First-principles data

According to r2SCAN meta-GGA, Sc$_{4}$CNS$_{2}$ in P$\bar{3}$m1 has an absorption of a small sphere in water (400 to 700 nm) of 12 μm²/μm³ and an absorption of a small sphere in water (700 to 1350 nm) of 9.0 μm²/μm³. At the rVV10 level, Li$_{2}$ThSnSe$_{4}$ in P2/m shows a formation energy of -1.2 eV/atom. According to r2SCAN meta-GGA, Mn$_{23}$B$_{2}$C$_{4}$ in Imm2 has a field gradient Vzz (B) of 0.45 ×10²¹ V/m², a field gradient's asymmetry (B) of 0.25, a quadrupole coupling size (B) of 0.443 MHz and a highest NQR line (B) of 0.224 MHz. At the r2SCAN meta-GGA level, TaW$_{2}$Mo (011) in Immm (outermost layer Mo, subsurface W) shows a work function of 3.8 eV. At the r2SCAN with spin–orbit coupling level, holes in Ba2AuAs in Fm-3m (remark: The undoped crystal's own electrons and holes change the coefficient by 10 μV/K or more up to 10¹⁸ per cm³ at 600 K and up to 10¹⁹ at 900 K, and the second set's often at heavier doping and lower temperature too. Those values hang on the gap, and on giving electrons and holes the same relaxation time. r2SCAN usually makes a gap too narrow. HSE06 gives these bands a gap of 0.86 eV) shows a highest power factor over relaxation time (with a coefficient of at least 100 microvolt per K, 300 K) of 29 ×10¹⁰ W/(m K² s). According to r2SCAN meta-GGA, La$_{6}$Sn$_{2}$CO in Fm$\bar{3}$m has a nearest neighbours (La–C) of 2.55 Å, a nearest neighbours (La–O) of 2.59 Å and a nearest neighbours (La–Sn) of 3.63 Å. At the r2SCAN shifted to the HSE06 gap level, BaLa$_{2}$O$_{4}$ in Fd$\bar{3}$m shows an onset of direct absorption at 10 per μm of 5.50 eV, a direct absorption at 589 nm of 0.00 per μm and an efficiency of an ideal solar cell 0.5 μm thick by direct absorption of 0.0 %. At the GGA-PBEsol level, Rb$_{2}$PbZnF$_{6}$ in Fm$\bar{3}$m shows a static dielectric constant of 19. According to HSE06 hybrid DFT, the P-P pair (P$_{\mathrm{Si}}$–P$_{\mathrm{Si}}$) in 3C-SiC (remark: shallow levels aren't counted) has an only stable charge of 2 e. At the r2SCAN+rVV10 shifted to the HSE06 gap level, CsRb$_{2}$ZnCl$_{5}$ in I4/mcm shows a refractive index at 589 nm (across c) of 1.66 and a refractive index at 589 nm (along c) of 1.67. At the r2SCAN+rVV10 level, ordered Mg$_{0.75}$Hg$_{0.25}$Se in Pm$\bar{3}$m shows a formation energy of -1.1 eV/atom. According to r2SCAN with HSE06 band edges, the Tl/ZnO (0001) interface (remark: this method failed its lab check) has an electron barrier of -0.49 eV and a hole barrier of 2.99 eV. According to HSE06 hybrid DFT, CrSi$_{2}$ in I4/mmm has a theoretical band gap of 0.0 eV. Experiment gives CrSi2 (P6222) a band gap of 0.35 eV. At the r2SCAN meta-GGA level, bilayer Ruddlesden-Popper Sr$_{3}$Mo$_{2}$O$_{7}$ shows a formation energy of -2.7 eV/atom. At the HSE06 hybrid DFT level, SnNb$_{3}$S$_{6}$ in P6$_{3}$/mcm shows a theoretical band gap of 0.0 eV. At the r2SCAN meta-GGA level, ZnMnSeS in R3m shows a bulk modulus of 63 GPa.